formula & space group & case & theory & remark & result & lab value \\
\hline
Hf$_{3}$Te$_{2}$ & I4/mmm, tetragonal & - & vdW-DF3-opt2 & - & density of states within about 0.2 eV of the Fermi level 0.564 states/eV per atom & - \\
Zn$_{3}$CuSc$_{3}$Si$_{2}$ & P$\bar{6}$2m, hexagonal & (10$\bar{1}$0) slab, 16.6 Å film & HSE06 & - & density of states within about 0.2 eV of the Fermi level 0.315 states/eV per atom & - \\
Al$_{3}$Ru$_{2}$Mg & P4/mmm, tetragonal & (110) slab, 8.7 Å film & HISS & - & density of states within about 0.2 eV of the Fermi level 0.320 states/eV per atom & - \\
ZnAgIn$_{2}$Ba & I4mm, tetragonal & on the lattice of BaMg2AgZn & r²SCAN+D3(BJ)+SOC & - & density of states within about 0.2 eV of the Fermi level 0.477 states/eV per atom & - \\
Heusler Co$_{2}$MnSi & - & - & SCAN & - & density of states within about 0.2 eV of the Fermi level 0.280 states/eV per atom; mean Fermi velocity 5.582 10⁵ m/s; spin polarisation near the Fermi level 99.54 %; largest spin moment on one atom 3.122 μB & ordered moment = 3.6 μB (L21, for Mn) \\
Au$_{7}$CoSi$_{2}$ & I4/mmm, tetragonal & on the lattice of CoPt7Si2 & PBEsol & doubtful & density of states within about 0.2 eV of the Fermi level 0.761 states/eV per atom; spin polarisation near the Fermi level -57.68 % & - \\
Sc2GaP & Cmcm & - & rev-vdW-DF2 & - & density of states within about 0.2 eV of the Fermi level 0.539 states/eV per atom & - \\
ScHf5 & P-62m & - & vdW-DF & - & density of states within about 0.2 eV of the Fermi level 0.691 states/eV per atom & - \\
GeSi3C3Sn & Amm2 & (010) surface, 6.9 Å film & r²SCAN+SOC & doubtful & density of states within about 0.2 eV of the Fermi level 0.404 states/eV per atom & - \\
In$_{3}$NiPt$_{2}$La$_{3}$ & P$\bar{6}$2m, hexagonal & - & OFR2 & - & density of states within about 0.2 eV of the Fermi level 0.802 states/eV per atom & - \\
Na2ScTiSe4 & P2/m & - & optPBE-vdW & doubtful & density of states within about 0.2 eV of the Fermi level 0.472 states/eV per atom & - \\
Fe3Al & Fm-3m & +2.4% biaxial strain in the (111) plane & LAK & - & density of states within about 0.2 eV of the Fermi level 0.725 states/eV per atom; mean Fermi velocity 3.517 10⁵ m/s; spin polarisation near the Fermi level -59.17 %; largest spin moment on one atom 2.926 μB; energy relative to the unstrained cell 11.07 meV/atom; mean in-plane stress, positive in tension 6.259 GPa & unstrained Fe3Al (Fm-3m): ordered moment = 2.18 μB (for Fe) \\
Zn$_{2}$AuMg & I4/mmm, tetragonal & - & r2SCAN & - & density of states within about 0.2 eV of the Fermi level 0.193 states/eV per atom; mean Fermi velocity 11.13 10⁵ m/s; Drude plasma energy (mean over directions) 6.894 eV; Drude plasma energy (in the basal plane) 7.472 eV; Drude plasma energy (along c) 5.564 eV; resistivity times mean free path, ρλ (mean over directions) 13.41 10⁻¹⁶ Ω m² & - \\
NiRuPt$_{2}$Si$_{4}$ & Pm, monoclinic & - & BLYP & - & density of states within about 0.2 eV of the Fermi level 0.385 states/eV per atom & - \\
Sc2RuFeO6 & P4/mmm & - & MS2 & doubtful: the run may have ended in a false, metastable or unconverged electronic or spin state & density of states within about 0.2 eV of the Fermi level 0.549 states/eV per atom; spin polarisation near the Fermi level -94.20 %; largest spin moment on one atom 1.066 μB & - \\
Nb5Ru6Pt & Immm & (001) surface, 6.3 Å film & PBEsol & - & density of states within about 0.2 eV of the Fermi level 1.075 states/eV per atom & - \\
PdNi2Sn4 & C2/m & (110) surface, 11.6 Å film & PBEsol & - & density of states within about 0.2 eV of the Fermi level 0.564 states/eV per atom & - \\
hcp Hf & P6$_{3}$/mmc, hexagonal & - & WC & - & density of states within about 0.2 eV of the Fermi level 0.821 states/eV per atom; mean Fermi velocity 3.903 10⁵ m/s & - \\
Sn$_{2}$Rh & I4/mcm, tetragonal & -2% biaxial strain in the (110) plane & BLYP & - & density of states within about 0.2 eV of the Fermi level 0.383 states/eV per atom & - \\
MoTa$_{5}$ & P$\bar{3}$m1, trigonal & - & LDA & - & density of states within about 0.2 eV of the Fermi level 1.091 states/eV per atom & - \\
TaScMg & I4mm, tetragonal & on the lattice of MgScZr & HSE06 & - & density of states within about 0.2 eV of the Fermi level 0.674 states/eV per atom; mean Fermi velocity 3.701 10⁵ m/s & - \\
Rh$_{4}$SrMg & F$\bar{4}$3m, cubic & - & PBEsol & - & density of states within about 0.2 eV of the Fermi level 1.122 states/eV per atom; shear modulus (Hill average) 38.95 GPa; Young's modulus (Hill average) 107.2 GPa; elastic constant C11 176.5 GPa; elastic constant C12 127.1 GPa; elastic constant C44 52.89 GPa & - \\
InNi$_{2}$Y & R$\bar{3}$m, rhombohedral & (11$\bar{2}$0) slab, 4.4 Å film & HLE17 & - & density of states within about 0.2 eV of the Fermi level 0.580 states/eV per atom & - \\
Sc$_{4}$AsTe$_{4}$ & C2/m, monoclinic & - & PBEsol & - & density of states within about 0.2 eV of the Fermi level 0.312 states/eV per atom; shear modulus (Hill average) 37.81 GPa; Young's modulus (Hill average) 92.01 GPa; Poisson's ratio (Hill average) 0.217; longitudinal speed of sound in a polycrystal 4.321 km/s; transverse speed of sound in a polycrystal 2.599 km/s & - \\
V$_{4}$N$_{2}$PAs & P$\bar{6}$m2, hexagonal & - & r²SCAN+SOC & - & density of states within about 0.2 eV of the Fermi level 0.661 states/eV per atom & - \\
NiAs-type NbS & P6$_{3}$/mmc, hexagonal & started as NiAs type & LDA & - & density of states within about 0.2 eV of the Fermi level 0.640 states/eV per atom; mean Fermi velocity 5.267 10⁵ m/s & - \\
NiCu3Ag2 & P-3m1 & +2% uniaxial strain along [0001] & optB88-vdW & - & density of states within about 0.2 eV of the Fermi level 0.478 states/eV per atom; energy relative to the unstrained cell 2.655 meV/atom; uniaxial stress, positive in tension 2.785 GPa & - \\
Ga2Al2N3Sb & Cmm2 & - & r2SCAN & - & density of states within about 0.2 eV of the Fermi level 0.290 states/eV per atom; shear modulus (Hill average) 52.81 GPa; Young's modulus (Hill average) 139.2 GPa; Poisson's ratio (Hill average) 0.318; longitudinal speed of sound in a polycrystal 6.232 km/s; transverse speed of sound in a polycrystal 3.220 km/s & - \\
V2WB6 & R-3m & - & LDA (VWN) & - & density of states within about 0.2 eV of the Fermi level 0.470 states/eV per atom & - \\
A15 Nb$_{3}$Si & Pm$\bar{3}$n, cubic & +3% biaxial strain in the (001) plane, other dimensions held & rev-vdW-DF2 & - & density of states within about 0.2 eV of the Fermi level 1.362 states/eV per atom & - \\
CuAuY$_{2}$ & Pmc2$_{1}$, orthorhombic & on the lattice of La2AuCu & r²SCAN+D3(BJ) & - & density of states within about 0.2 eV of the Fermi level 0.848 states/eV per atom & - \\
Ca2MgAg4Al3 & P-4m2 & - & PBEsol & - & density of states within about 0.2 eV of the Fermi level 0.468 states/eV per atom & - \\